Calculations on Ge substituting for N in Ba2AuN (space group R-3m) (1 in 13) with B1WC (remark: doubtful: this method may have relaxed the cell to another structure than the given one) yield a calculated width of the largest electronic gap close to E$_{F}$ of 0.718 eV and a calculated energy gap between occupied and unoccupied states of 0.718 eV.

With rev-vdW-DF2, we obtain for orthorhombic ordered Ga$_{0.25}$Al$_{0.75}$P$_{0.5}$As$_{0.5}$ (space group Cmm2) a calculated width of the largest electronic gap close to E$_{F}$ of 1.316 eV and a calculated energy gap between occupied and unoccupied states of 1.316 eV.

Calculations on a neutral Se vacancy (site 5 of 5) in MgZn6Se5Te2 (space group R3m) (42-atom cell) with HSE yield a calculated width of the largest electronic gap close to E$_{F}$ of 1.194 eV and a calculated energy gap between occupied and unoccupied states of 1.194 eV.

With GGA-PBEsol, we obtain for triclinic NbGa$_{5}$Se$_{9}$ (space group P1) (widely separated impurity pair) (remark: doubtful) a calculated width of the largest electronic gap close to E$_{F}$ of 0.574 eV.

Calculations on neutral Si on the Ge site (site 8 of 8) in orthorhombic Ge$_{2}$Si (space group Pmm2) (calculated in a cell of 48 atoms) with HSE yield a calculated width of the largest electronic gap close to E$_{F}$ of 0.876 eV and a calculated energy gap between occupied and unoccupied states of 0.876 eV.

With PBEsol0+SOC, we obtain for Sn4S3Se4Te (space group R3m) a calculated width of the largest electronic gap close to E$_{F}$ of 1.091 eV and a calculated energy gap between occupied and unoccupied states of 1.091 eV.

With r2SCAN+D3(BJ), we obtain for a neutral Se vacancy (site 3 of 3) in In4Ga2Te3Se3 (space group P3m1) (36-atom cell) a calculated width of the largest electronic gap close to E$_{F}$ of 0.452 eV and a calculated energy gap between occupied and unoccupied states of 0.452 eV.

Calculations on Si-site In in trigonal BaSr$_{2}$MgSi$_{2}$O$_{8}$ (space group P$\bar{3}$m1) (on 1 of 6 sublattice sites) with RS-DDH (remark: doubtful) yield a calculated width of the largest electronic gap close to E$_{F}$ of 3.572 eV.

Calculations on Ag substituting for Zn in kesterite Cu2ZnGeS4 (space group I-4) (1 in 4) with r2SCAN+SOC yield a calculated width of the largest electronic gap close to E$_{F}$ of 0.973 eV and a calculated energy gap between occupied and unoccupied states of 0.000 eV. Experimentally, undoped Cu2ZnGeS4 (I-4) has a band gap of 2.25 eV (single crystal, spectroscopic ellipsometry at room temperature).

With HISS, we obtain for a neutral Se-site vacancy (site 3 of 3) in a sheet of ordered HfPtS$_{1.5}$Se$_{2.5}$ (calculated in a cell of 36 atoms) a calculated width of the largest electronic gap close to E$_{F}$ of 1.049 eV.

Calculations on P-site Ge (site 1 of 6) in triclinic In$_{4}$Al$_{3}$P$_{6}$Sb (space group P1) (on 1 of 12 sublattice sites) with TASK yield a calculated width of the largest electronic gap close to E$_{F}$ of 1.894 eV and a calculated energy gap between occupied and unoccupied states of 0.000 eV.

Calculations on Pb substituting for Li in LiAg3Br4 (space group I-42m) (1 in 4) with HSE yield a calculated width of the largest electronic gap close to E$_{F}$ of 2.979 eV and a calculated energy gap between occupied and unoccupied states of 0.000 eV.

With HSE, we obtain for As-site W in tetragonal H$_{6}$AsNO$_{4}$ (space group I$\bar{4}$2d) (on 1 of 4 sublattice sites) a calculated width of the largest electronic gap close to E$_{F}$ of 3.704 eV, a calculated energy gap between occupied and unoccupied states of 1.431 eV and a total magnetic moment per cell of 1 Bohr magnetons.

Calculations on Sr substituting for Bi in rhombohedral Bi2Se3 (space group R-3m) (1 in 14) with r2SCAN+D3(BJ)-ATM yield a calculated width of the largest electronic gap close to E$_{F}$ of 0.908 eV and a calculated energy gap between occupied and unoccupied states of 0.000 eV. As measured, undoped Bi2Se3 (rhombohedral tetradymite, R-3m) has a band gap of 0.22 eV (10 K, luminescence).

Calculations on Ru substituting for Ge (site 5 of 6) in GeS2 (space group Pc) (1 in 12) with DD-r2SCANH yield a calculated width of the largest electronic gap close to E$_{F}$ of 2.539 eV and a calculated energy gap between occupied and unoccupied states of 2.539 eV. When undoped GeS2 (phase not stated) is measured, the band gap is 3.4 eV.

Calculations on monoclinic Cd$_{3}$SbBr$_{3}$ (space group Pm) with HSE yield a calculated width of the largest electronic gap close to E$_{F}$ of 1.261 eV and a calculated energy gap between occupied and unoccupied states of 1.261 eV.

With GGA-PBEsol, we obtain for Pb-site Ga (site 1 of 2) in rhombohedral Pb$_{2}$HfSnO$_{6}$ (space group R3) (on 1 of 6 sublattice sites) (remark: doubtful) a calculated width of the largest electronic gap close to E$_{F}$ of 0.928 eV.

With HSE, we obtain for monoclinic KAuCdS$_{2}$ (space group P2/c) a calculated width of the largest electronic gap close to E$_{F}$ of 2.964 eV and a calculated energy gap between occupied and unoccupied states of 2.964 eV.

Calculations on CaN6 (space group Fddd) with HSE yield a calculated width of the largest electronic gap close to E$_{F}$ of 4.780 eV and a calculated energy gap between occupied and unoccupied states of 4.780 eV.

With RS-DDH, we obtain for Te-site Sb in hexagonal dipotassium ditelluride (space group P6$_{3}$/mmc) (on 1 of 16 sublattice sites) (remark: doubtful) a calculated width of the largest electronic gap close to E$_{F}$ of 1.277 eV and a calculated energy gap between occupied and unoccupied states of 1.277 eV.

With HSE, we obtain for Bi-site Li (next to 6 Te) in trigonal Bi$_{3}$Te$_{2}$S (space group P$\bar{3}$m1) (on 1 of 18 sublattice sites) a calculated width of the largest electronic gap close to E$_{F}$ of 0.316 eV and a calculated energy gap between occupied and unoccupied states of 0.000 eV.

With PBE0-1/3, we obtain for orthorhombic Ca$_{3}$SiO (space group Imma) a calculated width of the largest electronic gap close to E$_{F}$ of 1.565 eV and a calculated energy gap between occupied and unoccupied states of 1.565 eV. In the lab, Ca3SiO (Imma) shows a band gap of 0.87 eV (powder, diffuse reflectance).

With DD-RSH-CAM, we obtain for monoclinic LaCO (space group C2/m) a calculated width of the largest electronic gap close to E$_{F}$ of 5.587 eV and a calculated energy gap between occupied and unoccupied states of 5.587 eV.

Calculations on S substituting for Ge in pyrite-type GeN2 (space group Pa-3) (1 in 8) with r2SCAN0 yield a calculated width of the largest electronic gap close to E$_{F}$ of 3.118 eV and a calculated energy gap between occupied and unoccupied states of 3.118 eV.

With LC-ωPBE, we obtain for Pt substituting for Ag in AgAlO2 (space group P63/mmc) (1 in 8) a calculated width of the largest electronic gap close to E$_{F}$ of 1.627 eV and a calculated energy gap between occupied and unoccupied states of 0.000 eV. Measurements on AgAlO2 (Pna21) find an optical gap of 2.95 eV (at an unstated temperature, on a powder).

Calculations on S substituting for Br in CsTlBr2 (space group R-3m) (1 in 14) with HSE yield a calculated width of the largest electronic gap close to E$_{F}$ of 2.766 eV, a calculated energy gap between occupied and unoccupied states of 0.727 eV, a total magnetic moment per cell of 1 Bohr magnetons and a max. atomic spin moment m$_{s}$ of 0.399 Bohr magnetons.

With HSE, we obtain for S substituting for P (next to 1 Al and 3 In) in InAl3P2As2 (space group P3m1) (1 in 18) a calculated width of the largest electronic gap close to E$_{F}$ of 2.000 eV and a max. atomic spin moment m$_{s}$ of 0.054 Bohr magnetons.

With mTASK, we obtain for Be2HgZnTe4 (space group P3m1) a calculated width of the largest electronic gap close to E$_{F}$ of 1.586 eV and a calculated energy gap between occupied and unoccupied states of 1.586 eV.

With HSE, we obtain for orthorhombic Ga$_{7}$BAs$_{4}$Sb$_{4}$ (space group Amm2) a calculated width of the largest electronic gap close to E$_{F}$ of 0.764 eV and a calculated energy gap between occupied and unoccupied states of 0.764 eV.

Calculations on Ti-site vanadium in a sheet of TiS$_{2}$I$_{2}$ (on 1 of 8 sublattice sites) with HSE yield a calculated width of the largest electronic gap close to E$_{F}$ of 1.798 eV, a calculated energy gap between occupied and unoccupied states of 1.798 eV, a total magnetic moment per cell of 1 Bohr magnetons and a max. atomic spin moment m$_{s}$ of 1.421 Bohr magnetons.

Calculations on monoclinic ordered AlP$_{0.125}$As$_{0.625}$Sb$_{0.25}$ (space group Pm) with RS-DDH yield a calculated width of the largest electronic gap close to E$_{F}$ of 1.549 eV and a calculated energy gap between occupied and unoccupied states of 1.549 eV.

With r2SCAN+SOC, we obtain for tetragonal niobium oxide arsenate (space group P4/n) a calculated width of the largest electronic gap close to E$_{F}$ of 3.661 eV and a calculated energy gap between occupied and unoccupied states of 3.661 eV.